hexagonal-diamond Ge (space group P63/mmc), started as lonsdaleite / PET-OMAD-S (machine-learned potential) / elastic stiffness constant C44 37.02 GPa / Voigt-Reuss-Hill Poisson ratio ν_VRH 0.218 / Vickers hardness (empirical model) 6.322 GPa / longitudinal wave velocity of the polycrystalline aggregate 4.684 km/s / shear sound speed (polycrystalline) 2.812 km/s / Debye temperature from elastic wave velocities 326.7 K; vs experiment: Ge (Fd-3m): longitudinal speed of sound = 5.41 km/s, transverse speed of sound = 3.1 km/s (293 K); Ge (diamond, Fd-3m): Poisson's ratio = 0.27 (300 K), Vickers hardness = 780 kgf/mm²; Ge (phase not stated): Debye temperature = 377 K (150 K, calorimetric)
D022 TaNi3 (space group I4/mmm) / PET-OMat-S (machine-learned potential) / elastic stiffness constant C44 121.7 GPa / Voigt-Reuss-Hill Poisson ratio ν_VRH 0.323 / longitudinal wave velocity of the polycrystalline aggregate 5.353 km/s / shear sound speed (polycrystalline) 2.739 km/s / Debye temperature from elastic wave velocities 395.6 K
hexagonal AuAg2Sn (space group No. 187) / MACE-MPA-0 (machine-learned potential) / elastic stiffness constant C44 13.65 GPa / Voigt-Reuss-Hill Poisson ratio ν_VRH 0.410 / longitudinal wave velocity of the polycrystalline aggregate 2.753 km/s / shear sound speed (polycrystalline) 1.077 km/s / Debye temperature from elastic wave velocities 133.4 K
tetragonal copper indium ditelluride (space group No. 122), under 1.5 GPa / GGA-PBEsol / elastic stiffness constant C44 28.68 GPa / Voigt-Reuss-Hill Poisson ratio ν_VRH 0.341 / longitudinal wave velocity of the polycrystalline aggregate 3.708 km/s / shear sound speed (polycrystalline) 1.822 km/s / Debye temperature from elastic wave velocities 198.7 K; vs experiment: CuInTe2 (I-42d): longitudinal speed of sound = 3.52 km/s (at room temperature, by ultrasonic pulse-echo, on a polycrystal), transverse speed of sound = 1.85 km/s (at room temperature, by ultrasonic pulse-echo, on a polycrystal); CuInTe2 (I-42d) at ambient pressure: Debye temperature = 191.4 K (T to 0 K limit); CuInTe2 (I-42d) at ambient pressure: Poisson's ratio = 0.313
tetragonal VTaNb2C4 (space group No. 119) / PET-OMAD-S (machine-learned potential) / elastic stiffness constant C44 114.6 GPa / Voigt-Reuss-Hill Poisson ratio ν_VRH 0.278 / longitudinal wave velocity of the polycrystalline aggregate 7.289 km/s / shear sound speed (polycrystalline) 4.042 km/s / Debye temperature from elastic wave velocities 611.9 K
ε-ZrH2 (space group I4/mmm) / PET-OMAD-S (machine-learned potential) / elastic stiffness constant C44 22.92 GPa / Voigt-Reuss-Hill Poisson ratio ν_VRH 0.416 / longitudinal wave velocity of the polycrystalline aggregate 5.230 km/s / shear sound speed (polycrystalline) 1.981 km/s / Debye temperature from elastic wave velocities 322.6 K
rhombohedral ordered Al0.25Sc0.25In0.5N (space group No. 160) / PET-OMat-S+D3(BJ) (machine-learned potential) / elastic stiffness constant C44 106.1 GPa / Voigt-Reuss-Hill Poisson ratio ν_VRH 0.252 / longitudinal wave velocity of the polycrystalline aggregate 7.248 km/s / shear sound speed (polycrystalline) 4.175 km/s / Debye temperature from elastic wave velocities 616.7 K
TiSiC2 (space group R3m) / MACE-MPA-0 (machine-learned potential) / elastic stiffness constant C44 57.32 GPa / Voigt-Reuss-Hill Poisson ratio ν_VRH 0.334
AlB2-type tantalum diboride (space group No. 191), under 9 GPa / PET-OMAD-S (machine-learned potential) / elastic stiffness constant C44 252.0 GPa / Voigt-Reuss-Hill Poisson ratio ν_VRH 0.197 / longitudinal wave velocity of the polycrystalline aggregate 6.624 km/s / shear sound speed (polycrystalline) 4.067 km/s / Debye temperature from elastic wave velocities 648.8 K; vs experiment: TaB2 (P6/mmm) at ambient pressure: Debye temperature = 452 K (calorimetric, low-temperature heat capacity)
tetragonal Nb2HfO6 (space group No. 136) / PET-OMat-S (machine-learned potential) / elastic stiffness constant C44 75.33 GPa / Voigt-Reuss-Hill Poisson ratio ν_VRH 0.303 / longitudinal wave velocity of the polycrystalline aggregate 7.067 km/s / shear sound speed (polycrystalline) 3.757 km/s / Debye temperature from elastic wave velocities 538.8 K
hexagonal ZrOs2 (space group No. 194) / PET-OMAD-S (machine-learned potential) / elastic stiffness constant C44 63.07 GPa / Voigt-Reuss-Hill Poisson ratio ν_VRH 0.368 / longitudinal wave velocity of the polycrystalline aggregate 4.790 km/s / shear sound speed (polycrystalline) 2.186 km/s / Debye temperature from elastic wave velocities 288.4 K; vs experiment: Debye temperature = 346 K (polycrystal, calorimetric, low-temperature heat capacity)
rhombohedral ordered AlP0.5As0.5 (space group No. 166) / GFN1-xTB (tight binding) / elastic stiffness constant C44 52.35 GPa / Voigt-Reuss-Hill Poisson ratio ν_VRH 0.322 / longitudinal wave velocity of the polycrystalline aggregate 5.859 km/s / shear sound speed (polycrystalline) 3.001 km/s / Debye temperature from elastic wave velocities 390.8 K